Compound & Symmetry & System & Theory & Remark & Result & experimental value \\
\hline
Sr2CaO3 & P-3m1 & Fe on Ca's site & r²SCAN with HSE06 band edges & - & E_ZPL (hole capture, initial charge 0) 2.61 eV; structural relaxation energy after a defect of charge 0 captures a hole 1.16 eV; avg. phonon energy (h⁺ capture at q = 0) 41 meV; lower-bound estimate of the Huang–Rhys parameter S for hole trapping in charge state 0 28.2; peak photon energy emitted if hole capture by the 0 charge state is radiative 1.45 eV & - \\
PbFCl-type strontium chloride fluoride & - & - & r²SCAN+rVV10 & - & maximum acousto-optic figure of merit M2 for longitudinal waves 1.96 10⁻¹⁵ s³/kg; maximum Brillouin figure of merit n⁷p²/(ρv) 67.0 10⁻⁹ m² s/kg; dn_avg/dP 6.47 10⁻³ per GPa; maximum stress-optic coefficient 2.80 per TPa & - \\
KLa2NbO6 & C2/m & - & DFT (r2SCAN) & - & F_vib including zero-point energy at 50 K 56 meV per atom; F_vib including zero-point energy at 100 K 54 meV per atom; F_vib including zero-point energy at 200 K 42 meV per atom; F_vib including zero-point energy at 298 K 22 meV per atom; F_vib including zero-point energy at 600 K -77 meV per atom; F_vib including zero-point energy at 1000 K -265 meV per atom & - \\
PdPtTe3 & R-3m & - & r²SCAN+rVV10 & - & spectral reflectance R(λ) at 450 nm 59 %; spectral reflectance R(λ) at 550 nm 68 %; spectral reflectance R(λ) at 633 nm 68 %; spectral reflectance R(λ) at 650 nm 67 % & - \\
Cs2TaBr6 & Fm-3m & - & DFT (r2SCAN) & - & bulk elastic modulus 12 GPa & - \\
BaPd3Ge & Imma & - & DFT (r2SCAN) & - & bulk elastic modulus 86 GPa & - \\
In0.625Ga0.375P/AlAs on In0.625Ga0.375P(001) & - & - & HSE06+SOC & - & conduction band lineup (AlAs measured from In0.625Ga0.375P) 0.155 eV; valence band lineup (In0.625Ga0.375P measured from AlAs) 0.047 eV; calculated band gap Eg of In0.625Ga0.375P 1.714 eV; calculated band gap Eg of AlAs 1.916 eV & - \\
LiAlSeS & Cc & - & DFT (r2SCAN) & - & me* 0.42 m₀ & - \\
NaPb2BiSe4 & P2/m & - & hybrid DFT (HSE06) & - & calculated direct band gap 0.48 eV; calculated band gap with SOC 0.07 eV; calculated smallest direct gap including spin–orbit coupling (SOC) 0.47 eV & - \\
kesterite AgCuZnSnSe4 & - & H_i defect & r²SCAN+rVV10 with HSE06 band edges & - & (+/0) defect level above the top of the valence band 0.78 eV; (+/0) defect level below the bottom of the conduction band 0.01 eV & - \\
CaPd2Ga2 (103) & I4/mmm & - & DFT (r2SCAN) & - & surface energy per unit area 0.99 J/m^2 & - \\
TaNiCo4 & F-43m & - & TM & - & V/N 11.6 A^3/atom & - \\
SmPdSb & P63/mmc & - & DFT (r2SCAN) & - & G-modulus 34.8 GPa; E 92.8 GPa; Poisson coefficient 0.33; mass density 8.84 g/cm^3; B 86.6 GPa; universal elastic anisotropy (AU) 0.35 & - \\
CaO(100) (Fm-3m)/ZnTe(110) (F-43m) stack & - & - & r²SCAN+rVV10 & - & work of separation W_sep 0.365 J/m^2; shortest nearest-neighbor distance across the interface 1.98 Å; interface dipole Δ -1.89 eV & - \\
Cs3AgMg2Cl8 & P-3m1 & - & r²SCAN+rVV10 & - & ab-plane effective electron mass 0.47 m₀; me*[001] 0.56 m₀ & - \\
Cu2HgSiTe3S & Cm & Al_Si defect, in the growth limit that most favours this defect & r²SCAN+rVV10 with HSE06 band edges & - & formation energy ΔEf with the Fermi level at the center of the bandgap 0.53 eV & - \\
Ti2CoPt2CuAl2 & P-4m2 & +4.5% [001]/[100] shear strain & DFT (r2SCAN) & not the ground state & DOS within ~0.2 eV of EF 0.281 states/eV per atom; spin polarization near the Fermi level 13.18 %; highest spin magnetic moment among all atomic sites 1.707 Bohr magnetons & - \\
NiCoAs2S2 & P2_1 & - & DFT (r2SCAN) & - & net spin moment 0.17 μB/atom & - \\
SrMg3Pd2 & P6/mmm & - & DFT (r2SCAN) & - & spectral reflectance R(λ) at 450 nm 46 %; spectral reflectance R(λ) at 550 nm 74 %; spectral reflectance R(λ) at 633 nm 78 %; spectral reflectance R(λ) at 650 nm 79 % & - \\
BaCu2Se2 & P-3m1 & - & DFT (r2SCAN) & - & mean Bader effective charge QB of Ba 1.33 e; mean Bader effective charge QB of Cu 0.37 e; mean Bader effective charge QB of Se -1.04 e & - \\
AgHg2InSe4 & I-42m & - & MACE-MPA-0+D3(BJ) (machine-learned potential) & - & highest zone-center phonon frequency of the computed cell 193.0 cm^-1 & - \\
ramsdellite titanium(IV) oxide (001) & - & O termination above O and Ti & DFT (r2SCAN) & - & O surface-atom displacement along the outward normal, referenced to the slab center -0.08 Å & - \\
Ba2TiS4 & Pnma & calculated at 300 K & r²SCAN+rVV10 & - & median mean free path of heat-carrying phonons 3.7 nm; median vg of heat-carrying phonons 1.8 km s⁻¹; thermal-conductivity-weighted median phonon lifetime 2.0 ps & - \\
KEuPSe4 & P2_1/m & r2SCAN+rVV10 optimized structure & LC-ωPBE & - & calculated direct band gap 6.70 eV & band gap 1.88 eV \\